crystal, symmetry, system, theory, remark, result, experiment
Ga3Rh, P4_2/mnm, -, PBE+D3, -, formation enthalpy -0.4 eV per atom, formation enthalpy = -179 kJ/mol (by direct synthesis calorimetry)
Ag2GeHgS4, Pc, -, r2SCAN, signs depend on the cell's orientation, NLO coefficient d11 -54.8 pm/V; NLO coefficient d32 -42.4 pm/V; NLO coefficient d31 33.7 pm/V; NLO coefficient d12 20.0 pm/V; NLO coefficient d13 15.1 pm/V; NLO coefficient d33 1.80 pm/V, -
ordered In0.5Ga0.5N, I-42d, (001) in-plane biaxial strain of -1%, HLE16, -, calculated lowest direct bandgap 1.312 eV, "In0.5Ga0.5N (alloy, wurtzite, P63mc): band gap = 1.75 eV (film, 295 K, optical absorption)"
C5NbTi5, Cm, -, r2SCAN, -, mean atomic volume 11 Å^3/atom, -
Mo2Ni3O11Te, C2/m, -, r²SCAN+U, -, formation energy relative to the convex hull 0.0 meV atom⁻¹; theoretical density 5.40 g/cm^3; formation enthalpy with spin-orbit coupling -1.594 eV per atom, -
Ca6F42SnTe7 (10-11) surface, R3, -, r2SCAN, perhaps lowered by a distortion, surface formation energy 0.2 J/m², -
AuCaCuLa, F-43m, -, HSE06, -, calculated band gap 0.0 eV, -
CoMnSb3, Cmmm, in the unit cell of MnCoBi3, rev-vdW-DF2, -, nearest-neighbor distance averaged over all atoms 2.636 angstrom; d_avg (Sb site to first-shell neighbours) 2.663 angstrom, -
In2MgZr, Cmmm, -, r2SCAN, -, interband ε2 at 0.5 eV 29; interband ε2 at 0.75 eV 33; interband ε2 at 1 eV 35; interband ε2 at 1.25 eV 37; interband ε2 at 1.5 eV 26; interband ε2 at 2 eV 22, -
wolframite-type magnesium wolframate, -, -, r2SCAN, -, calculated smallest same-k valence-to-conduction gap with SOC 3.87 eV, "optical gap = 4.17 eV (at an unstated temperature, by ultraviolet–visible spectroscopy, on a sample made by solid-state reaction)"
C11H14BCoF4, Cc, -, r²SCAN+rVV10, -, formation energy relative to the convex hull 112 meV atom⁻¹; cohesive energy of the solid 4.80 eV per atom; theoretical density 1.79 g/cm^3, -
CeK2Te4Y, P2/m, -, r²SCAN+rVV10, -, minimum Y–Te interatomic distance 3.11 angstrom; minimum Ce–Te interatomic distance 3.19 angstrom; minimum K–Te interatomic distance 3.46 angstrom, -
In3PaSe8Y3, R-3m, -, HSE06, -, calculated band gap 1.2 eV, -
In2Pd13, P-1, -, r2SCAN, -, formation enthalpy -0.3 eV per atom, -
BaGe3O4, P-62c, (10-10) in-plane biaxial strain of +1.6%, B3LYP, -, calculated band gap 3.7 eV, -
AgMg3Y, P2_1/m, -, r2SCAN, -, Vzz at the Y nucleus -3.12 ×10²¹ V/m²; EFG asymmetry parameter η at the Y site 0.83; Vzz at the Ag nucleus -4.59 ×10²¹ V/m²; EFG asymmetry parameter η at the Ag site 0.44, -
Ge6Se5Te, C2/m, -, LDA, -, calculated band gap 0.0 eV, -
PSr, P-62m, for T = 300 K, r²SCAN+rVV10, -, lattice thermal conductivity along the a axis 5.6 W m-1 K-1; phonon thermal conductivity along b 5.6 W m-1 K-1; lattice thermal conductivity along [001] 6.0 W m-1 K-1, -
BaBi12Pt4, Im-3, -, r²SCAN+rVV10, -, D(EF) with spin-orbit interaction 0.54 per eV per atom, -
Ge3Mg2O8, P6_3mc, -, HSE06, -, HSE06 minimum same-k energy spacing from the lowest conduction band to the next near the conduction band minimum (up to 5 eV) 1.47 eV, -
B2CRh2Th, I4/mmm, -, r2SCAN, -, number of electrons in occupied 6d states per Th atom 2.3; EF-referenced center of mass of the occupied Th 6d partial DOS -3.52 eV; number of electrons in occupied 5f states per Th atom 0.6; EF-referenced center of mass of the occupied Th 5f partial DOS -2.28 eV; number of electrons in occupied 4d states per Rh atom 8.2; EF-referenced center of mass of the occupied Rh 4d partial DOS -3.05 eV, -
BaZn2O3, Immm, "(001) surface, ending in BaO over Zn, from the bulk band edges", HSE06, -, E_vac − E_CBM 0.5 eV, -
RuPt, P4/mmm, -, r2SCAN, -, lowest optical-branch frequency at the BZ center (negative for an imaginary mode) 158.3 cm-1, -
Rb2Se2TeTi, C2/m, -, r²SCAN+rVV10, -, mean Bader basin volume V_Bader of Rb 30.4 Å^3; mean Bader basin volume V_Bader of Ti 11.6 Å^3; mean Bader basin volume V_Bader of Te 56.5 Å^3; mean Bader basin volume V_Bader of Se 45.0 Å^3, -
AgGa2Mg3Y3, P-62m, -, r2SCAN, -, Y 4d projected DOS at the Fermi level (states/eV per Y atom) 0.66; Ag 4d projected DOS at the Fermi level (states/eV per Ag atom) 0.023; Ga 4s projected DOS at the Fermi level (states/eV per Ga atom) 0.009; Ga 4p projected DOS at the Fermi level (states/eV per Ga atom) 0.38, -
film of Sb(0001) on BiGaO3(001), -, -, r²SCAN+rVV10 with HSE06 band edges, this method failed a lab check: a barrier's change between two metals on one substrate, n-type Schottky barrier height 0.443 eV; p-type Schottky barrier height 2.50 eV, -
AgTi3, P4/nmm, -, r2SCAN, -, worst-axis ρ0λ 20.3 ×10⁻¹⁶ Ω m², -
Bi2MoO6, Pca21, -, r2SCAN, -, electron mass parallel to the c-axis 1.0 m0; me* along a 2.2 m0; effective electron mass in the b direction 26 m0, -
CaFeV(P2O7)2, P1, -, HSE06, -, calculated band gap 2.6 eV, -
ZB indium monophosphide, -, point defect Al_i, r²SCAN+rVV10 with HSE06 band edges, -, zero-phonon transition energy for hole capture by the q = +2 defect 0.71 eV; reorganisation energy λ for hole capture by a centre of charge +2 0.18 eV; average phonon energy for hole capture in charge state +2 27 meV; lower bound on the Huang–Rhys factor S for hole capture in charge state +2 6.8; classical hole capture barrier (q = +2) 0.38 eV; peak photon energy emitted if hole capture by the +2 charge state is radiative 0.53 eV, -
Pt4YZn, F-43m, -, r2SCAN, -, formation enthalpy -0.8 eV per atom, -
Ge2NiO8Sr3, P-3m1, -, r²SCAN+U, -, mean net atomic charge of Sr from Bader analysis 1.64 e; mean net atomic charge of Ni from Bader analysis 1.40 e; mean net atomic charge of Ge from Bader analysis 2.41 e; mean net atomic charge of O from Bader analysis -1.39 e, -